Simulation summary

| crystal | space group | system | method | remark | result | measured |
|---|---|---|---|---|---|---|
| BaGa₂O₄ | P6₃22, No. 182 | - | r2SCAN | - | effective mass of holes in the a–b plane 18 m_0; effective hole mass along the crystallographic c axis 2.8 m_0 | - |
| TiV5W4 | P4/mmm | - | r2SCAN | - | enthalpy of formation -0.04 eV/atom | - |
| Ca₄PdIn | C2/c, No. 15 | - | PBEsol | - | atomic volume 29.3 Å³ per atom | - |
| Ca₃GeN₃ | R3̄, No. 148 | - | r2SCAN | - | atomic volume 16.1 Å³ per atom | - |
| TlCoMnCl₆ | P1, No. 1 | - | r²SCAN+U+rVV10 | - | Bader partial charge averaged over Tl sites 0.82 e; Bader partial charge averaged over Co sites 1.28 e; Bader partial charge averaged over Mn sites 1.60 e; Bader partial charge averaged over Cl sites -0.62 e | - |
| ZrPtGe | Pnma, No. 62 | - | r2SCAN | metallic, and in good metals electrons carry most of the heat | bulk-to-shear modulus ratio 2.06; vl 5.09 km/s; speed of sound (transverse waves) 2.76 km/s; mean acoustic wave velocity 3.08 km/s; characteristic Debye temperature Θ 356 K; amorphous limit of the lattice thermal conductivity 0.89 W/(m·K) | - |
| Cs₄Ba₃Bi(CO₃)₄SeF₃ | Pmm2, No. 25 | - | HSE06 with spin-orbit coupling | - | bandgap calculated using HSE06 with SOC 0.15 eV; spin splitting at the top of the valence band with the HSE06 hybrid functional 283 meV; linear-in-k spin-splitting parameter of the valence band edge from HSE06 7.75 eV Å; proportion of Rashba-type spin texture at the VB edge calculated with HSE06 55 %; HSE06 share of the spin texture along one axis near the VBM 100 %; overall single-axis fraction of the VBM spin texture (HSE06) 100 % | - |
| Zn2GaSbO6 | R3 | at 300 K | r2SCAN | - | phonon thermal conductivity along the a axis 6.8 W/(m·K); lattice thermal conductivity κl in the b direction 6.8 W/(m·K); lattice part of the thermal conductivity along c 7.4 W/(m·K) | - |
| Mn₃Sn₂(001) surface | Pnma, No. 62 | Sn-terminated, with Mn beneath | r2SCAN | - | atom-projected moment m of the Mn atoms closest to the surface 3.99 Bohr magnetons | - |
| BaPbCu₂F₈ | I422, No. 97 | - | r2SCAN | - | energy above the convex hull 14 meV per atom; cohesive energy 4.25 eV/atom; calculated density 5.57 g cm⁻³; formation energy per atom including spin-orbit coupling -2.578 eV/atom | - |
| Ca4RhH12 | Im-3m | - | r2SCAN | - | calculated density 2.61 g cm⁻³; ΔE vs. competing phases 168 meV per atom; cohesive energy 2.88 eV/atom; density of states at the Fermi level 0.09 per eV per atom | - |
| PoO2 | Fm-3m | - | r2SCAN | - | valence-band separation Ev1 − Ev2 2.31 eV | - |
| Sr₃YFe₂O₉ | P3̄m1, No. 164 | - | r²SCAN+U | - | m(Fe) 3.16 Bohr magnetons | - |
| Rb2ZnBiH | P21/m | - | r²SCAN+rVV10 | - | calculated minimum direct band gap 1.40 eV; calculated Eg (with SOC) 1.18 eV | - |
| Cs2RbV3F12 | P-1 | at 300 K | r²SCAN+U | - | κ-weighted median phonon group velocity for transport along the least conductive direction 1.3 km/s; median lifetime of phonons carrying heat along the worst-conducting direction 2.3 ps | - |
| amorphous Ge₀.₂₈Se₀.₃₇S₀.₃₅ | - | - | r²SCAN+rVV10 | a learned potential made the glass; this method failed its lab check; its conductivities tend to be low | Allen-Feldman thermal conductivity at 600 K 0.152 W/(m·K) | - |
| LaIrP | I4₁md, No. 109 | - | r2SCAN | - | La 5d PDOS at EF (states/eV/La atom) 0.43; La 4f PDOS at EF (states/eV/La atom) 0.074; Ir 5d PDOS at EF (states/eV/Ir atom) 0.56; P 3p PDOS at EF (states/eV/P atom) 0.38 | - |
| Gd3Si2O6Cl5 | C2/m | - | r2SCAN | - | shear modulus G 29 GPa; modulus of elasticity 73 GPa | - |
| Hf₃SiO | Cmcm, No. 63 | - | r2SCAN | - | total magnetic moment per atom 0.00 Bohr magnetons per atom | - |
| LaYNiCu | Amm2, No. 38 | - | r2SCAN | - | mean La Bader volume 24.4 Å^3; mean Y Bader volume 18.1 Å^3; mean Ni Bader volume 23.4 Å^3; mean Cu Bader volume 23.5 Å^3 | - |
| BaSr₃Pt | Cmc2₁, No. 36 | - | r²SCAN+rVV10 | - | electric field gradient Vzz at Ba -2.85 ×10²¹ V/m²; EFG asymmetry parameter η at the Ba site 0.87; Ba quadrupolar coupling magnitude 16.3 MHz; highest Ba NQR frequency 9.09 MHz | - |
| NiAs-type BaO | - | - | LDA | - | atomic volume 19.6 Å³ per atom | - |
| Na₈GeAs₄ | Fd3̄m, No. 227 | Mg_Na defect, Wyckoff 16c, x = 0, y = 0, z = 0, in the chemical potential limit that most favors the defect | r²SCAN with HSE06 band edges | - | E_f(q = +1, EF = E_VBM) 0.12 eV; E_f(q = 0, EF = E_VBM) 0.81 eV | - |
| rhombohedral BiFeO₃ | R3c, No. 161 | - | PBE | - | atomic volume 12.8 Å³ per atom | volume 12.48 Å³/atom (diffraction) |
| K2BaNb2O7 | I4/mmm | - | r2SCAN | - | energy above the convex hull 0.0 meV per atom; cohesive energy 5.92 eV/atom; calculated density 4.81 g cm⁻³ | - |
| MgCdZn₄O₆ | P3m1, No. 156 | - | PET-OMAD-S (machine-learned potential) | - | lowest optical phonon frequency at Γ (imaginary shown as negative) 37.58 1/cm; Tr(κL)/3 at 300 K 11.85 W/(m·K); lattice thermal conductivity κ⊥ (normal to c) at 300 K 15.11 W/(m·K); lattice thermal conductivity parallel to c (300 K) 5.327 W/(m·K); mean phonon thermal conductivity κph at 300 K, excluding phonon-isotope scattering 12.57 W/(m·K) | - |
| AgCuAl2S4 | I-42m | holes | HSE06+SOC | - | Seebeck coefficient at 900 K and a carrier concentration of 1e+18 cm⁻³ 771 μV/K; Seebeck coefficient at 900 K and a carrier concentration of 1e+19 cm⁻³ 573 μV/K; Seebeck coefficient at 900 K and a carrier concentration of 1e+20 cm⁻³ 377 μV/K; Seebeck coefficient at 900 K and a carrier concentration of 1e+21 cm⁻³ 196 μV/K | - |
| amorphous Y2O3 | - | H on O's site, mean over sites | HSE06 | this method failed its lab check; a learned potential made the glass | trap level Et − Ev (1+/0) 4.53 eV; trap depth Ec − Et (1+/0) 0.66 eV; trap level Et − Ev (0/1-) 4.74 eV; trap depth Ec − Et (0/1-) 0.46 eV | - |
| SrZnF₄ | Cmc2₁, No. 36 | - | r2SCAN | - | ωLO,max 506 1/cm | - |
| AgMnSnS₄ | Imma, No. 74 | - | r2SCAN | - | Mn-projected spin moment magnitude from a calculation with spin-orbit coupling 3.72 Bohr magnetons | - |
| ThSe2 | P-3m1 | - | r²SCAN+rVV10 | - | shear modulus G 13 GPa; modulus of elasticity 34 GPa | - |
| ZnPuO4 | Pnc2 | - | r2SCAN | - | Pu-projected spin moment magnitude from a calculation with spin-orbit coupling 1.71 Bohr magnetons; net spin magnetisation including spin-orbit coupling 1.87 μB per formula unit | - |